Calculated properties

Crystal, Space group, Case, Method, Remark, Result, measured
tetragonal ordered Hf0.5Ti0.5Zn, #99, -, PET-MAD-S 1.6 (machine-learned potential), -, lowest optical phonon frequency at Γ (imaginary shown as negative) 110.3 1/cm, -
wolframite-type MnMoO4, P2/c, -0.75% biaxial strain in the (001) plane, DFT (r2SCAN), -, volume 11.2 Å³ per atom, unstrained MnMoO4 (C2/m): volume = 14.23 Å³/atom (diffraction)
La6MgZn5, Immm, -, DFT (r2SCAN), -, spectral width of the hyperbolic regime 0.00 eV; average interband ε₂ between 800 and 2500 nm 32, -
monoclinic magnesium dimolybdate (MgMo2O7), #14, Cl_i defect, DFT (r2SCAN), -, binding energy of a single interstitial Cl atom -1.15 eV; volume change on inserting one Cl atom 11.3 Å³; change in total cell magnetisation on addition of one chlorine atom 1 μ_B, -
TiVC2, R-3m, (10-14) surface, "learned potential, on a structure that it relaxed and DFT didn't", -, "CO adsorption energy from a machine learning potential (structure relaxed with that potential, not DFT) -0.65 eV", -
B2 ruthenium aluminide, #221, -, r2SCAN+rVV10, -, volume 13.2 Å³ per atom, volume = 13.39 Å³/atom (diffraction)
La4Ni2Al5, P2/m, -, DFT (r2SCAN), -, "ωp 3.34 eV; RMS Fermi velocity 3.74 ×10⁵ m/s; λ × ρ0 17.8 ×10⁻¹⁶ Ω m²; ħω_p,min 2.55 eV; ωp,max 4.24 eV; resistivity scaling figure of merit ρλ for the best axis 12.0 ×10⁻¹⁶ Ω m²", -
rhombohedral Cs2O (0001) grown on tetragonal SnO2 (101), -, -, r2SCAN+rVV10, -, work of separation W_sep 0.773 J/m²; shortest distance across the interface 2.93 Å; interface dipole -3.74 eV, -
tetragonal Sc2Ti2ReAl3, #119, -, PBEsol+DMFT, -, largest paramagnetic-state d-shell local moment at long times 0.115 μ_B; largest instantaneous d-shell magnetic moment 1.639 μ_B; quasiparticle mass renormalization 1.135, -
stannite Cu2CdSiTe4, #121, -, DFT-PBEsol, -, directionally averaged hole effective mass (harmonic mean) 0.126 m_0, -
TaMn2 Laves phase, -, -, DFT (r2SCAN), -, shear modulus G 115 GPa; Young's modulus 262 GPa, -
tetragonal ordered Mg0.5Cd0.25Zn0.25O, #121, -, DFT (r2SCAN), -, electron band mass 0.27 m_0, -
orthorhombic Y5ScMg6, #65, -, DFT (r2SCAN), -, nearest-neighbour Sc–Mg distance 3.20 Å; nearest-neighbour Y–Mg distance 3.23 Å, -
hexagonal Ru (0001) grown on tetragonal Ta5Ge3 (110), -, -, r2SCAN+rVV10, -, work of separation W_sep 5.00 J/m²; shortest distance across the interface 2.42 Å; work function difference (Ru minus Ta5Ge3) 1.01 eV, -
3C-SiC (110)/PtGe2 interface, -, -, DFT (r2SCAN), -, interface energy per unit area 1.72 J/m², -
Ca2Sc4P3O2, I4/mmm, -, DFT (r2SCAN), -, elastic constant C11 195 GPa; elastic constant C12 89.3 GPa; elastic constant C13 41.3 GPa; elastic constant C33 163 GPa; elastic constant C44 53.2 GPa; elastic constant C66 56.5 GPa, -
monoclinic Zn3V9O16, #5, -, r2SCAN+U, -, elastic constant C44 79.2 GPa; elastic constant C55 78.0 GPa; elastic constant C66 76.6 GPa; elastic constant C15 -2.0 GPa; elastic constant C25 -1.7 GPa; elastic constant C35 4.4 GPa, -
Y2NiN2, I4/mmm, -, DFT (r2SCAN), -, ε2^inter(0.5 eV) 19; ε2^inter(0.75 eV) 25; ε2^inter(1 eV) 39; ε2^inter(1.25 eV) 16; ε2^inter(1.5 eV) 8.7; ε2^inter(2 eV) 5.5, -
Fm-3m Li2S(111) on R-3m RbNdS2(0001), -, -, r2SCAN+rVV10 with HSE06 band edges, 4f levels left out, band offset VBM(Li2S) − VBM(RbNdS2) 0.71 eV; band offset CBM(Li2S) − CBM(RbNdS2) 1.96 eV, -
hexagonal BaNb10SiO19, #173, -, hybrid DFT (HSE06), -, max. abs. magnetic moment per Nb atom (within atomic spheres) 0.27 μ_B, -
monoclinic Sr2IrTaO6, #12, conduction-band electrons, r2SCAN + SOC, -, Seebeck coefficient at 300 K and a carrier concentration of 1e+18 cm⁻³ -596 μV K⁻¹; Seebeck coefficient at 300 K and a carrier concentration of 1e+19 cm⁻³ -400 μV K⁻¹; Seebeck coefficient at 300 K and a carrier concentration of 1e+20 cm⁻³ -212 μV K⁻¹; Seebeck coefficient at 300 K and a carrier concentration of 1e+21 cm⁻³ -55 μV K⁻¹, -
NaLi2Bi3S6, C2/m, -, DFT (r2SCAN), -, electron band mass 0.31 m_0, -
tetragonal TiCoAg, #107, 7.5 GPa, DFT (r2SCAN), -, computed band gap Eg 0.00 eV, -
orthorhombic Y2MgIr2, #71, -, DFT (r2SCAN), "metallic, and in good metals electrons carry most of the heat", "bulk modulus divided by modulus of rigidity 2.82; compressional wave velocity 4.11 km s⁻¹; shear wave velocity 2.02 km s⁻¹; average sound velocity 2.26 km s⁻¹; Debye temp. 245 K; κph,min 0.60 W m-1 K-1", -